Calculated properties

| Crystal | Space group | Case | Method | Remark | Result | measured |
|---|---|---|---|---|---|---|
| CaLu2O4 | Pnma | - | r2SCAN | - | magnetization M 0.0 μB per atom | - |
| Hf4N3S | P63/mmc | - | r2SCAN | - | electronic density of states N(E_F) with SO coupling 0.36 per eV per atom; cohesion energy calculated with SO coupling 6.92 eV atom⁻¹ | - |
| arsenic(0001) (R-3m)/La3TaO7(110) (Cmcm) interface | - | - | r²SCAN+rVV10 | - | shortest interatomic distance across the interface 1.85 Å; interface dipole potential 1.98 eV | - |
| BaPt4Al4 | I4/m | (001)-oriented surface, 9.2-Å-thick slab | r²SCAN+SOC | - | surface energy 1.2 J/m^2 | - |
| Mo2IrSi3 | P4/mmm | +2% biaxial strain in the (110) plane | HSE06 | without LO-TO splitting | highest phonon wavenumber at q = 0 (without LO–TO splitting) 370 cm-1 | - |
| YAu2Zn | R-3m | - | r2SCAN | - | resistivity–mean free path product along the worst axis 13.3 ×10⁻¹⁶ Ω m² | - |
| ZnAlON | Pca21 | n-type carriers | r²SCAN+SOC | - | Seebeck coefficient at 900 K and a carrier concentration of 1e+18 cm⁻³ -488 uV/K; Seebeck coefficient at 900 K and a carrier concentration of 1e+19 cm⁻³ -293 uV/K; Seebeck coefficient at 900 K and a carrier concentration of 1e+20 cm⁻³ -123 uV/K | - |
| ZnCo2F6 | P-31m | - | r²SCAN+U | - | elastic tensor component C11 173 GPa; elastic tensor component C12 97.5 GPa; elastic tensor component C13 89.5 GPa; elastic tensor component C33 119 GPa; elastic tensor component C44 53.3 GPa; elastic tensor component C15 -5.3 GPa | - |
| Ba2SiSe4 | Ama2 | - | r²SCAN+rVV10 | - | hole mass parallel to the c-axis 1.7 m0; effective mass of holes in the b direction 1.8 m0; hole effective mass along a 1.9 m0 | - |
| Fr2CaBr2Cl2 | I4/mmm | - | r²SCAN+rVV10 shifted to the HSE06 gap | - | n_∞ 1.69; high-frequency dielectric constant 2.87; real part of the complex refractive index at 589 nm 1.72; zero-frequency electronic birefringence Δn(0) 0.011; birefringence Δn at 589 nm 0.012; Abbe's number 41 | - |
| stannite-type Cu2ZnGeSe4 | - | Al(Zn) | r²SCAN with HSE06 band edges | - | donor level (1+/0) above E_v 0.80 eV; donor level (1+/0) below E_c 0.01 eV | - |
| Nb3Sb | Pm-3n | - | r2SCAN | - | volume 18 Å³/atom | volume 18.19 Å³/atom (diffraction) |